1. CrRuIrGe (F-43m): PBE largest atomic moment 2.55 μB, magnetisation 0.63 T, size of the spin polarisation at Fermi level 99 %, lead of parallel spins over the best other order 1 meV per magnetic atom
2. KFeS2 (C2/c, No. 15): HSE06 largest atomic moment 3.62 μB, magnetisation 0.00 T; vs experiment: ordered moment 2.43 μB (powder, for Fe, neutron diffraction)
3. SrCaTb3Si3 (P-31m, No. 162): r2SCAN (remark: 4f moments left out) largest atomic moment 0.06 μB, magnetisation 0.05 T, size of the spin polarisation at Fermi level 19 %, lead of parallel spins over the best other order 19 meV per magnetic atom
4. Cs3Fe2Cl9 (P-3m1, No. 164): r2SCAN+U largest atomic moment 3.98 μB, magnetisation 0.00 T, lead of parallel spins over the best other order -59 meV per magnetic atom; vs experiment: Cs3Fe2Cl9 (P63/mmc): ordered moment 4.23 μB (for Fe, at 1.6 K, by neutron diffraction, on a powder)
5. RbCr5Te8 (C2/m, No. 12): r2SCAN largest atomic moment 3.22 μB, magnetisation 0.45 T, size of the spin polarisation at Fermi level 99 %, lead of parallel spins over the best other order 12 meV per magnetic atom
6. Li2MnFeO4 (I-4m2, No. 119): r2SCAN+U (remark: the magnetic order is undecided) largest atomic moment 3.90 μB, magnetisation 0.00 T
7. Ca2FeAlO5 (P1, No. 1): r2SCAN largest atomic moment 3.84 μB, magnetisation 0.00 T, lead of parallel spins over the best other order -71.7 meV per magnetic atom
8. ZnMn4Fe2O7 (C2/m, No. 12): r2SCAN+U largest atomic moment 4.24 μB, magnetisation 0.00 T, lead of parallel spins over the best other order -53 meV per magnetic atom
9. LiV2F6 (P321, No. 150): r2SCAN+U largest atomic moment 2.16 μB, magnetisation 0.59 T, lead of parallel spins over the best other order 11 meV per magnetic atom
10. NaNiAsO4 (R-3, No. 148): r2SCAN+rVV10 largest atomic moment 1.66 μB, magnetisation 0.00 T, lead of parallel spins over the best other order -5 meV per magnetic atom
11. Tb3Ga2 (I4/mcm, No. 140): r2SCAN (remark: 4f moments left out) largest atomic moment 0.07 μB, magnetisation 0.02 T, size of the spin polarisation at Fermi level 0.0 %
12. Cs3CoS3 (Cmcm, No. 63): PBEsol largest atomic moment 2.26 μB, magnetisation 0.00 T, lead of parallel spins over the best other order -17 meV per magnetic atom
13. Sr5Co2Fe2O11 (Aea2): r2SCAN+U largest atomic moment 3.72 μB, magnetisation 0.00 T, lead of parallel spins over the best other order -211 meV per magnetic atom
14. K2HgPdF6 (Fm-3m): HSE06 largest atomic moment 1.42 μB, magnetisation 0.00 T, lead of parallel spins over the best other order -29 meV per magnetic atom
15. BaPd3 (R-3m): r2SCAN (remark: the magnetic order is undecided) largest atomic moment 0.11 μB, magnetisation 0.04 T, size of the spin polarisation at Fermi level 14 %, lead of parallel spins over the best other order 1 meV per magnetic atom
16. Rb2MnICl3 (I4mm, No. 107): r2SCAN+U+rVV10 largest atomic moment 4.43 μB, magnetisation 0.00 T, lead of parallel spins over the best other order -26 meV per magnetic atom
17. C15 GdFe2 (Fd-3m): PBE largest atomic moment 7.31 μB, magnetisation 0.87 T, size of the spin polarisation at Fermi level 24 %, lead of parallel spins over the best other order -93 meV per magnetic atom; vs experiment: saturation magnetisation 0.76 T (MgCu2 type, 0 K)
18. Co5Se6 (R-3, No. 148): r2SCAN largest atomic moment 1.98 μB, magnetisation 0.05 T, size of the spin polarisation at Fermi level 23 %, lead of parallel spins over the best other order -18 meV per magnetic atom
19. YbMo6S8 (P-1, No. 2): r2SCAN largest atomic moment 0.44 μB, magnetisation 0.00 T, size of the spin polarisation at Fermi level 0.0 %, lead of parallel spins over the best other order -4 meV per magnetic atom; vs experiment: YbMo6S8 (Chevrel phase, R-3): ordered moment 1.7 μB (for Yb, on Yb3+ ions only, about half of the Yb, Mössbauer spectroscopy)
20. CoFe2Se4 (C2/m, No. 12): r2SCAN largest atomic moment 3.22 μB, magnetisation 0.09 T, size of the spin polarisation at Fermi level 41 %, lead of parallel spins over the best other order -63 meV per magnetic atom
21. CrGe (C2/m, No. 12): r2SCAN largest atomic moment 2.74 μB, lead of parallel spins over the best other order -233 meV per magnetic atom
22. FePt3O6 (Cmmm, No. 65): r2SCAN+U largest atomic moment 3.54 μB, magnetisation 0.00 T, lead of parallel spins over the best other order -4.4 meV per magnetic atom
23. Ta2Fe3P (P6_3/mmc, No. 194): r2SCAN largest atomic moment 2.22 μB, magnetisation 0.00 T, size of the spin polarisation at Fermi level 0.0 %, lead of parallel spins over the best other order -32 meV per magnetic atom
24. VMoS3 (P2_1/m, No. 11): r2SCAN largest atomic moment 1.46 μB, magnetisation 0.00 T, lead of parallel spins over the best other order -10.1 meV per magnetic atom